Pu2BrF4 [R-3m] / HSE / theoretical least direct gap 0.15 eV
Y2TeSe2 [Immm] / HSE06+D3 / theoretical least direct gap 2.45 eV / theoretical band gap with spin-orbit coupling 1.76 eV / density 5.10 g/cm³ / energy above competing phases 80 meV/atom
CsKZrSe3 [C2/c] / HSE / theoretical least direct gap 2.56 eV / theoretical band gap with spin-orbit coupling 2.39 eV
TiS3 [P2_1/m] / HSE / theoretical least direct gap 1.12 eV [expt.: optical gap 1.07 eV (at an unstated temperature, from the photocurrent's spectrum, on interconnected ribbons)]
U2PaTl2S6 [C2/m] / HSE / theoretical least direct gap 1.10 eV
cristobalite-like GeSe2 [I-42d] / HSE / theoretical least direct gap 2.71 eV / theoretical band gap with spin-orbit coupling 2.30 eV [expt.: GeSe2 (P21/c): band gap 2.5 eV (crystalline), band gap 2.74 eV (at an unstated temperature)]
In2SiSeS2 [C2/m] / HSE / theoretical least direct gap 1.39 eV / theoretical band gap with spin-orbit coupling 1.36 eV
Ba3Te2O9 [R-3c] / HSE / theoretical least direct gap 4.68 eV / theoretical band gap with spin-orbit coupling 4.69 eV / density 6.25 g/cm³ / energy above competing phases 16 meV/atom
Li2CeAcTe4 [P2/m] / HSE / theoretical least direct gap 1.76 eV
PdRb2Cl3F [Amm2] / HSE / theoretical least direct gap 3.23 eV / theoretical band gap with spin-orbit coupling 3.18 eV
CdZnC2N4 [P-4m2] / HSE / theoretical least direct gap 3.63 eV
AlPtSbO6 [P4_2nm] / HSE / theoretical least direct gap 3.26 eV
ThK3F7 [Cm] / HSE / theoretical least direct gap 8.22 eV / theoretical band gap with spin-orbit coupling 7.88 eV / theoretical least direct gap with spin-orbit coupling 7.96 eV
ScY3O6 [Ia-3] / GW (G0W0 from r2SCAN) / theoretical least direct gap 5.91 eV / quasiparticle weight at valence top 0.77 / quasiparticle weight at conduction bottom 0.83 / theoretical band gap with spin-orbit coupling 5.90 eV / theoretical least direct gap with spin-orbit coupling 5.90 eV
tetragonal AgI [P4/nmm] / r2SCAN+rVV10 / theoretical least direct gap 1.72 eV / theoretical band gap with spin-orbit coupling 1.46 eV [expt.: AgI (P63mc): band gap 2.8 eV; AgI (phase not stated): band gap 2.82 eV]
PdRbH2F8 [P-1] / HSE / theoretical least direct gap 1.74 eV